First-principles data

At the SevenNet-0 (machine-learned potential) level, Sc2AsSe in R-3m shows an atomic volume of 20.8 Å3/atom.
At the r2SCAN+rVV10 level, K3TmBi2S6 in C2/m shows an atomic volume of 26.1 Å3/atom.
According to PBEsol, LaAg$_{2}$Al$_{2}$ in Fmmm, #69 has an atomic volume of 20.9 Å3/atom.
At the r2SCAN level, MgSc$_{2}$S$_{4}$ in Imma, #74 shows an atomic volume of 20.2 Å3/atom. As measured, MgSc2S4 (Fd-3m) has a volume of 21.43 Å³/atom (diffraction).
According to PET-OMat-S (machine-learned potential), Ta$_{2}$W$_{3}$N$_{5}$ in Amm2, #38 (2.5 GPa) has an atomic volume of 10.5 Å3/atom.
At the rMS-RPBEl level, HfPtZn in Cmcm, #63 shows an atomic volume of 16.9 Å3/atom.
According to rVV10, urea (CH4N2O) in P-421m has an atomic volume of 8.7 Å3/atom. Measurements on it find a volume of 9.11 Å³/atom (293 K, diffraction).
According to PBEsol, ScAu8Ga2 in P-1 has an atomic volume of 16.9 Å3/atom.
At the r2SCAN level, Sc$_{2}$Rh$_{3}$Sn in P-3m1, #164 shows an atomic volume of 16.5 Å3/atom.
At the r2SCAN+rVV10 level, Sr$_{4}$As$_{2}$Te in I-42d, #122 shows an atomic volume of 31.4 Å3/atom.
According to r2SCAN, BaCuAl$_{3}$ in I4mm, #107 has an atomic volume of 22.0 Å3/atom.
At the r2SCAN+rVV10 level, KLiLaTe4 in P4/nmm shows an atomic volume of 31.1 Å3/atom.
At the B1WC level, FrRb$_{2}$Ag$_{3}$Sb$_{2}$ in R-3m, #166 shows an atomic volume of 33.9 Å3/atom.
At the r2SCAN level, NaZn3F7 in C2/c shows an atomic volume of 12.0 Å3/atom.
According to r2SCAN, CoIrSb$_{2}$ in P-3m1, #164 has an atomic volume of 18.1 Å3/atom.
According to r2SCAN+U+rVV10, Rb3LiCo2Br8 in P-3m1 has an atomic volume of 32.2 Å3/atom.
According to r2SCAN, Y2Au3Ga in Pmm2 has an atomic volume of 21.2 Å3/atom.
At the PET-OMat-S (machine-learned potential) level, double perovskite Cs$_{2}$NaYbCl$_{6}$ shows an atomic volume of 31.7 Å3/atom.
At the vdW-DF2 level, ZnInAlSeTe3 in P1 shows an atomic volume of 34.2 Å3/atom.
At the r2SCAN level, Pt$_{4}$Si in C2/m, #12 shows an atomic volume of 15.6 Å3/atom.
According to MACE-MPA-0 (machine-learned potential), Ta$_{7}$Pt$_{6}$ in R-3m, #166 (-0.5% axial strain in the [11-20] direction) has an atomic volume of 16.8 Å3/atom.
According to r2SCAN, CrMoSi$_{4}$C$_{6}$ in P3m1, #156 has an atomic volume of 10.9 Å3/atom.
At the r2SCAN level, SrLaMgIn in F-43m, #216 shows an atomic volume of 32.6 Å3/atom.
At the r2SCAN+rVV10 level, C9H8Cl2O in P21/c shows an atomic volume of 11.0 Å3/atom.